First-principles data

Measurements on CaMoO4 (I41/a) find a shear modulus of 40 GPa (tetragonal, single crystal, 298 K, Hill average of single-crystal constants, adiabatic, ultrasonic pulse), a Young's modulus of 103 GPa, a Poisson's ratio of 0.29, a C11 of 144.7 GPa (tetragonal, single crystal, 298 K), a C12 of 66.4 GPa (single crystal) and a C13 of 44.8 GPa (single crystal, 293 K). r2SCANh predicts that scheelite-type CaMoO4 in I41/a, No. 88 has a rigidity modulus μ of the isotropic aggregate of 41.9 GPa, an isotropic modulus of elasticity E of 108 GPa, an orientation-averaged Poisson's ratio of 0.290, an elastic constant C11 of 155 GPa, an elastic constant C12 of 66.2 GPa and an elastic constant C13 of 50.4 GPa.
Experimentally, ZnSnAs2 (I-42d) has a Young's modulus of 98 GPa. rVV10 predicts that chalcopyrite ZnSnAs2 has a rigidity modulus μ of the isotropic aggregate of 28.6 GPa, an isotropic modulus of elasticity E of 72.6 GPa, an orientation-averaged Poisson's ratio of 0.268, an elastic constant C11 of 76.6 GPa, an elastic constant C12 of 40.2 GPa and an elastic constant C13 of 39.5 GPa.
Experimentally, Er (P63/mmc) has a shear modulus of 28.3 GPa (CRC handbook value), a Young's modulus of 69.9 GPa (CRC handbook value), a Poisson's ratio of 0.237 (hcp), a C11 of 86.3 GPa (hcp, single crystal, 298 K), a C12 of 29.4 GPa (hexagonal, single crystal, 298 K) and a C13 of 22.7 GPa (hcp, single crystal, 298 K). AM05 gives hcp Er a rigidity modulus μ of the isotropic aggregate of 31.1 GPa, an isotropic modulus of elasticity E of 76.1 GPa, an orientation-averaged Poisson's ratio of 0.223, an elastic constant C11 of 86.1 GPa, an elastic constant C12 of 24.4 GPa and an elastic constant C13 of 24.0 GPa.